Calculated properties

We ran r2SCAN on ScZr3C2S2 in P3m1 and found that its shear modulus is 118 GPa, its Young's modulus is 284 GPa, its Poisson ratio is 0.21, its density is 5.46 g/cm³, its hydrostatic bulk modulus is 162 GPa and its universal anisotropy index is 0.02. We ran r2SCAN on tetragonal SrLaAg₂ in P4/mmm and found that its shear modulus is 16.8 GPa, its Young's modulus is 44.0 GPa, its Poisson ratio is 0.31, its density is 6.36 g/cm³, its hydrostatic bulk modulus is 38.9 GPa and its universal anisotropy index is 0.29. We ran r2SCAN on TaMnCo6 in Fm-3m and found that its shear modulus is 57 GPa and its Young's modulus is 156 GPa. When cubic Y₄Pd₁₂In in Im3̄m is calculated with r2SCAN, the shear modulus is 29.2 GPa, the Young's modulus is 81.7 GPa, the Poisson ratio is 0.40, the density is 9.47 g/cm³, the hydrostatic bulk modulus is 134 GPa and the universal anisotropy index is 0.01. When BiAuTe in C2/m is calculated with r²SCAN+rVV10, the shear modulus is 17 GPa and the Young's modulus is 42 GPa. We ran r2SCAN on alpha-B₆O and found that its shear modulus is 220 GPa, its Young's modulus is 504 GPa, its Poisson ratio is 0.15, its density is 2.62 g/cm³, its hydrostatic bulk modulus is 234 GPa and its universal anisotropy index is 0.20. In experiments on it, the shear modulus is 204 GPa (isotropic average), the Young's modulus is 484 GPa (polycrystal, 99% dense, pulse-echo ultrasound), the density is 2.64 g/cm³ (B4C type, powder) and the bulk modulus is 181 GPa. When NiMnFeS3 in P21/m is calculated with r²SCAN+rVV10, the shear modulus is 22.1 GPa, the Young's modulus is 54.6 GPa, the Poisson ratio is 0.23, the density is 4.24 g/cm³, the hydrostatic bulk modulus is 29.0 GPa and the universal anisotropy index is 3.0. When tetragonal SrRhCuAs₂ in I4̄m2 is calculated with r2SCAN, the shear modulus is 25.1 GPa, the Young's modulus is 64.9 GPa, the Poisson ratio is 0.29, the density is 6.88 g/cm³, the hydrostatic bulk modulus is 40.2 GPa and the universal anisotropy index is 3.1. We ran r2SCAN on Sr2AuN in R3m and found that its shear modulus is 24.9 GPa, its Young's modulus is 63.7 GPa, its Poisson ratio is 0.28, its density is 6.63 g/cm³, its hydrostatic bulk modulus is 48.0 GPa and its universal anisotropy index is 0.06. When monoclinic BiScS₃ in P2₁/m is calculated with r²SCAN+rVV10, the shear modulus is 20 GPa and the Young's modulus is 51 GPa. When tetragonal TlYTe₄ in P4/nbm is calculated with r²SCAN+rVV10, the shear modulus is 20 GPa and the Young's modulus is 52 GPa. When hexagonal Hf₄InGaC₂ in P6̄m2 is calculated with r2SCAN, the shear modulus is 105 GPa, the Young's modulus is 255 GPa, the Poisson ratio is 0.21, the density is 11.3 g/cm³, the hydrostatic bulk modulus is 144 GPa and the universal anisotropy index is 0.05. We ran r²SCAN+rVV10 on cubic Sr₆Bi₂ON in Fm3̄m and found that its shear modulus is 32.5 GPa, its Young's modulus is 79.1 GPa, its Poisson ratio is 0.22, its density is 5.86 g/cm³, its hydrostatic bulk modulus is 46.6 GPa and its universal anisotropy index is 0.05. We ran r2SCAN on tetragonal TiCoPt₂ in P4/mmm and found that its shear modulus is 126 GPa and its Young's modulus is 319 GPa. We ran r2SCAN on orthorhombic Y₂IrAuGa₄ in Amm2 and found that its shear modulus is 56.3 GPa, its Young's modulus is 145 GPa, its Poisson ratio is 0.28, its density is 9.46 g/cm³, its hydrostatic bulk modulus is 109 GPa and its universal anisotropy index is 0.75. We ran r2SCAN on ScVIr5SnB2 in Pmc21 and found that its shear modulus is 117 GPa and its Young's modulus is 302 GPa.